Simulation summary

Q: What does r2SCAN meta-GGA give for Ba3NiNb2O9 (P-3m1) (-1.5% uniaxial strain along [11-20])?
A: The maximum site-projected spin moment is 1.684 Bohr magnetons, the E(ε) − E(0) is 2.319 meV per atom and the uniaxial stress (+ tensile, − compressive) is -3.461 GPa.
As measured, unstrained Ba3NiNb2O9 (P-3m1) has an ordered moment of 1.81 μB (for Ni, 2 K, neutron powder diffraction).

Q: What does r2SCAN meta-GGA give for Ca2NiCu3Sn4 (P-4m2)?
A: The dip position in the reflection spectrum is 530 nm and the dip reflectivity R_dip is 41 %.

Task: estimate the r2SCAN meta-GGA result for La5Cu4As4O4Cl2 (I4/mmm).
Answer: L* 71, a* -3, CIELAB b* (+ yellow, − blue) 9 and metric chroma C*ab 10

Q: What does band alignment in G0W0 (on r2SCAN's bands) give for a monoclinic Ca4BiO10B3(010) slab (Cm, #8) (remark: from the mean of two faces 0.4 eV apart; a learned potential puts a cut that couldn't be used 0.28 J/m² lower)?
A: The IP (G0W0, most stable surface) is 6.62 eV and the surface one-shot GW electron affinity at the most stable facet is 1.57 eV.

Q: What does r2SCAN+U+rVV10 give for CsLaCo2Br8 (R-3)?
A: The average Bader charge of Cs is 0.87 e, the average Bader charge of La is 2.04 e, the average Bader charge of Co is 1.09 e and the average Bader charge of Br is -0.64 e.

Task: estimate the r2SCAN meta-GGA result for tetragonal LiTi2 (I4/mmm, #139) (remark: without LO-TO splitting).
Answer: maximum zone-center phonon frequency (no LO-TO splitting) 311 cm^-1

Q: What does DFT (PBEsol) give for trigonal V2O (P-3m1, #164)?
A: The electronic DOS in a window of about ±0.2 eV centered on the Fermi energy is 0.694 states/eV per atom, the mean carrier speed at the Fermi energy is 2.503 10⁵ m/s, the intraband plasma frequency ωp (isotropic average) is 3.710 eV, the in-plane Drude plasma frequency is 4.342 eV, the c-axis Drude plasma frequency is 1.897 eV and the directionally averaged resistivity–mean free path product is 12.13 10⁻¹⁶ Ω m².

Task: estimate the r2SCAN meta-GGA result for orthorhombic InMg2 (Pnma, #62).
Answer: ε″ (interband, 3 eV) 5.7 and ε″ (interband, 5 eV) 1.0

Task: estimate the PET-OMAD-S (machine-learned potential) result for tetragonal BiNiPbF (P4/nmm, #129) (+1.5% uniaxial strain parallel to [001]).
Answer: average volume per atom 20.1 A^3/atom

Q: What does r2SCAN meta-GGA give for rhombohedral PtCdF6 (R-3, #148)?
A: The splitting of the top two valence bands is 0.00 eV.

Task: estimate the r2SCAN+U result for tetragonal TiFe2SrBa2O8 (P4/mmm, #123).
Answer: incompressibility 145 GPa

Task: estimate the r2SCANh result for cubic praseodymium hexaboride (Pm-3m, #221) (remark: 4f levels left out).
Answer: calculated band gap Eg 0.00 eV